Ti3Pt5 deposited on 3C-SiC(110)
functional: r2SCAN with HSE06 band edges
remark: this method failed its lab check
electron barrier: 0.62 eV
hole barrier: 1.60 eV

Hf2C [P-31m], on the lattice of Ta2C
functional: HSE
lowest optical phonon at the zone centre (negative if imaginary): 55.50 cm⁻¹

InZnPdHf [F-43m]
functional: r²SCAN
remark: metallic, and in good metals electrons carry most of the heat
bulk over shear modulus: 3.86
longitudinal sound speed: 4.04 km/s
transverse sound speed: 1.77 km/s
mean sound speed: 2.00 km/s
Debye temperature: 230 K
minimum lattice thermal conductivity: 0.63 W/(m K)

C4H9NO2Se [P-1], at 6 GPa
functional: HSE06+BSE
binding energy of the lowest direct exciton: 1.125 eV
refractive index at 589 nm with excitons: 1.946

AlGa2AsTe3 [Cm], at 600 K
functional: r2SCAN+rVV10
median free path (heat carriers): 18 nm
median speed (heat carriers): 1.7 km/s
median lifetime (heat carriers): 11 ps

DyCeS3 [Pnma]
functional: r²SCAN
shear modulus: 39.1 GPa
Young's modulus: 101 GPa
Poisson ratio: 0.29
density: 5.79 g/cm³
hydrostatic bulk modulus: 77.8 GPa
universal anisotropy index: 0.41
observed: density 5.98 g/cm³ (Gd2S3 type, X-ray density, X-ray diffraction)

perovskite CrSrO3, j: 0.2, double counting: following, bands: r2scan, kelvin: 600
functional: r2SCAN+DMFT at 600 K with J = 0.2 eV, paramagnetic, with an assumed rate for phonons
remark: with mostly assumed scattering
paramagnet's resistivity at 600 K by DMFT: 71 μΩ cm

Zr5Ga3O [P63/mcm], Pb substituting for Zr (17-fold site), 1 in 20
functional: HSE
remark: doubtful: it includes the strain energy of another functional's geometry
substitution energy: 2.43 eV

KLiY2Cl8 [P2/m]
functional: r2SCAN+rVV10
quadrupole coupling size (Li): 0.108 MHz
highest NQR line (Li): 0.056 MHz
field gradient Vzz (Y): -7.00 ×10²¹ V/m²
field gradient's asymmetry (Y): 0.83

LaTiO3 [R-3c]
functional: r2SCAN+U
largest spin moment within a sphere: 0.63 μB
mean spin splitting in the top 1 eV of filled states: 0.003 eV
mean spin splitting in the bottom 1 eV of empty states: 0.018 eV
best other order less best altermagnet: 0.5 meV per magnetic atom
observed: LaTiO3 (orthorhombic perovskite, GdFeO3-type, Pnma): ordered moment 0.57 μB (for Ti, neutron powder diffraction)

LiCs2PS4 [P-1]
functional: HSE
calculated least direct gap: 4.02 eV
calculated band gap with spin-orbit coupling: 4.01 eV

CrYGeO5 [Pbam]
functional: r2SCAN+U
remark: without LO-TO splitting
highest zone-center phonon frequency: 867 cm⁻¹

BaMoO3(111) (Pm-3m)/GeO2(10-10) (P3121) interface
functional: r2SCAN+rVV10 with HSE06 band edges
remark: this method failed a lab check: a barrier's change between two metals on one substrate
electron barrier: 1.10 eV
hole barrier: 4.33 eV

BaGeP2Se8 [C2/m]
functional: AM05
density of states within about 0.4 eV of the Fermi level: 0.307 states/eV per atom

a-O0.4545Hf0.1818Si0.1818N0.1818, N_i
functional: HSE
remark: this method failed its lab check in oxides; a learned potential made the glass
standard deviation over sites of the transition level above valence band (+1/0): 0.47 eV
standard deviation over sites of the transition level above valence band (0/-1): 0.69 eV
standard deviation over sites of the transition level above valence band (-2/-3): 0.45 eV
standard deviation over sites of the transition level above valence band (+1/-1): 0.49 eV
standard deviation over sites of the transition level above valence band (0/-2): 0.26 eV
standard deviation over sites of the transition level above valence band (-1/-3): 0.52 eV

VNb3O8 [Cm]
functional: r2SCAN+U
mean Bader basin volume (Nb): 9.9 Å³
mean Bader basin volume (V): 9.5 Å³
mean Bader basin volume (O): 14.6 Å³

Zr2Ru3PtSi3 [Amm2]
functional: GGA-PBEsol
remark: without LO-TO splitting
highest zone-center phonon frequency: 410 cm⁻¹

Cs2HgSnS4 [C2]
functional: HSE
calculated band gap: 2.85 eV

RhW3Nb4 [Pmmm]
functional: r²SCAN
resistivity times mean free path along worst axis: 12.0 ×10⁻¹⁶ Ω m²

TaLa2KO6 [R3], Cs_K, 1 in 4
functional: PET-OMat-S (machine-learned potential)
substitution energy: 0.72 eV

Ag4Pd6Mg5Si16 [F-43m]
functional: r2SCAN, at 300 K with vibrations
volume at 300 K with vibrations by r2SCAN: 16.75 Å³ per atom

ZnRh4Sr2As3 [P-4m2]
functional: r²SCAN
electrons per atom (filled shells, As 4p): 3.8
band centre from the Fermi level (filled shells, As 4p): -4.12 eV

Fe3ScB4 [Cmcm]
functional: r²SCAN
net magnetic moment: 0.00 μB per atom

gamma-WO3
functional: HSE06, corrected for spin-orbit coupling
calculated band gap: 2.60 eV
observed: band gap 2.7 eV (indirect)

AlSr3Sb3 [Cmce]
functional: r2SCAN+rVV10 and r2SCAN
strongest infrared line: 284 cm-1
strongest infrared line's intensity: 292 km/mol
total infrared intensity: 1692 km/mol
highest polar longitudinal frequency: 308 cm-1

InAl4N5 [Imm2]
functional: r²SCAN
mean electron effective mass: 0.30 electron masses

Ga5AgSe4S4 [P-42m], p-type carriers
functional: HSE06 with spin–orbit coupling
Seebeck coefficient at 300 K (doping 1e+18 per cm³): 619 μV/K
Seebeck coefficient at 300 K (doping 1e+19 per cm³): 421 μV/K
Seebeck coefficient at 300 K (doping 1e+20 per cm³): 223 μV/K
Seebeck coefficient at 300 K (doping 1e+21 per cm³): 51 μV/K

AuSn4(110) (Ccce)/AlGaAs2(100) (P-4m2) [zincblende (110)] interface
functional: r2SCAN+rVV10 with HSE06 band edges
remark: this method failed a lab check: a barrier's change between two metals on one substrate
electron barrier: 1.07 eV
hole barrier: 0.68 eV

Na3PaS4 [P2/c]
functional: r²SCAN
mean electron effective mass: 19.00 electron masses

HfSrGeO5 [C2/c], at 300 K
functional: r²SCAN
frequency below which heat is carried (50%): 75 cm-1
frequency below which heat is carried (90%): 385 cm-1

Rb2Se2 [P-62m]
functional: r2SCAN+rVV10
electron mass (in the ab plane): 2.1 m_e
electron mass (along c): 0.16 m_e

V4FeMnO12 [C2]
functional: r2SCAN+U
energy above hull: 8 meV/atom
density: 3.38 g/cm³